With HSE06, we obtain for rhombohedral La6CmO12 in R-3 a calculated band gap of 1.79 eV.
With r²SCAN+U, we obtain for trigonal Ga2CoLa3O9 in P-3m1 a calculated band gap of 2.79 eV.
Calculations on Sr2AuN in R3m with r2SCAN yield a calculated band gap of 0.81 eV.
Calculations on Mo2S2SeTe in Cm (-1% biaxial strain in the (100) plane) with HSE06+D3(BJ) yield a calculated band gap of 0.95 eV.
Calculations on vacancy-ordered double perovskite rubidium hexabromotellurate(IV) with r²SCANh yield a calculated band gap of 2.61 eV. Experiment gives Rb2TeBr6 (Fm-3m) an optical gap of 2.07 eV (powder, UV-visible absorption edge).
Calculations on triclinic Ag2Sb2S5 in P-1 with HSE06 yield a calculated band gap of 1.10 eV.
Calculations on Hf2S in P63/mmc (+0.75% biaxial strain in the (0001) plane) with MS-B86bl yield a calculated band gap of 0.00 eV.
Calculations on YAl3N4 in Cm with HSE06 yield a calculated band gap of 3.72 eV.
With r²SCAN0, we obtain for klockmannite CuSe in P63/mmc a calculated band gap of 0.00 eV.
Calculations on orthorhombic NiFe3As2 in Pmc21 with HSE06 yield a calculated band gap of 0.00 eV.
Calculations on defect chalcopyrite zinc aluminum selenide with HSE06 yield a calculated band gap of 3.32 eV. In experiments on it, the band gap is 3.68 eV (single crystal, 10 K, direct, from A exciton series limit, E||c, excitonic reflection spectra).
With HSE06, we obtain for triclinic C16H14F2O3S in P1 a calculated band gap of 3.97 eV.
Calculations on cubic TiSr2SiO6 in Fm-3m with r²SCAN+rVV10 yield a calculated band gap of 2.79 eV.
With PBEsol+DMFT, we obtain for epsilon-tricobalt nitride (uniaxial strain ε = +0.75% along [0001]) a calculated band gap of 0.00 eV.
Calculations on tetragonal Pb2Ag2Y in I4/mmm with BLYP (remark: doubtful: it relaxed to a cell whose proportions differ from the given one's by over 8%) yield a calculated band gap of 0.00 eV.
Calculations on trigonal ZnHgSSe in P3m1 (under biaxial strain of +3% in the (0001) plane) with WC yield a calculated band gap of 0.00 eV.
Calculations on orthorhombic ZnCdSeS in Pna21 with HSE06 yield a calculated band gap of 2.25 eV. As measured, Cd0.5Zn0.5S0.5Se0.5 (wurtzite, P63mc) has a band gap of 2.43 eV (film, 300 K, optical transmission).
Calculations on Mg3BeN2O in P4/mmm with GW (G₀W₀@HSE06) yield a calculated band gap of 3.22 eV.
Calculations on ZrMoC2 in P63/mmc with HSE12+SOC yield a calculated band gap of 0.00 eV.
Calculations on La10Ru2Br15 in P-1 with r²SCAN+rVV10 yield a calculated band gap of 0.38 eV.
With HSE12s, we obtain for tetragonal Ag6CaGe2 in P4/mmm ((001) biaxial strain, ε_∥ = +2%, ε_⊥ = 0) a calculated band gap of 0.00 eV.
Calculations on stannite copper cadmium tin sulphide with HSE06 yield a calculated band gap of 1.07 eV. Experimentally, it has a band gap of 1.39 eV (tetragonal).
Calculations on monoclinic Sn2NiSc2 in C2/m with r2SCAN yield a calculated band gap of 0.00 eV.
Calculations on monoclinic Pb13O10Br6 in C2/c with HSE06 yield a calculated band gap of 2.94 eV.